Within r2SCAN+rVV10 and r2SCAN, Mo2TeS3 (P3m1) (remark: signs depend on the cell's orientation) is found to have a piezoelectric strain constant d15 of -3.9 pC/N, a piezoelectric strain constant d22 of 0.4 pC/N, a piezoelectric strain constant d31 of 0.1 pC/N and a piezoelectric strain constant d33 of -5.6 pC/N.
Cs3Sn2I2Br5 (I4/mmm) was studied in r2SCAN+rVV10, where its mean Bader basin volume V_Bader of Cs equals 42.0 Å^3, its mean Bader basin volume V_Bader of Sn equals 22.2 Å^3, its mean Bader basin volume V_Bader of I equals 60.8 Å^3 and its mean Bader basin volume V_Bader of Br equals 39.9 Å^3.
Within LAK, Cd2ZnSeTe2 (I-4m2) is found to have a conduction-band effective mass of 0.10 m₀.
As measured, MnO2 (P42/mnm) has a volume of 9.24 Å³/atom (diffraction). manganese dioxide (MnO2) (Pnnm) was studied in r2SCAN+U, where its atomic volume equals 10.2 Å3/atom.
Within r2SCAN with HSE06 band edges, selenium-site fluorine in chalcopyrite silver gallium selenide (I-42d) is found to have a (+/-) charge transition level above the VBM of 1.12 eV and a (+/-) charge transition level below the CBM of 0.28 eV.
Within DFT-r2SCAN, Sr2MgRh4Ga3 (P-4m2) is found to have a bulk modulus K of 97 GPa.
CoMn2Ti2S8 (C2/m) was studied in DFT-r2SCAN, where its elastic stiffness C44 equals 47.1 GPa, its elastic stiffness C55 equals 24.8 GPa, its elastic stiffness C66 equals 33.7 GPa, its elastic stiffness C15 equals -1.9 GPa, its elastic stiffness C25 equals -4.5 GPa and its elastic stiffness C35 equals 4.0 GPa.
Within HSE06 + spin-orbit coupling, SrInAsO (P63mc) is found to have an intrinsic a-axis conductivity normalised by the relaxation time τ at 900 K of 0.00020 ×10¹⁸ per Ω m s and a ratio of c-axis electrical conductivity to relaxation time at 900 K without doping of 5.7e-05 ×10¹⁸ per Ω m s.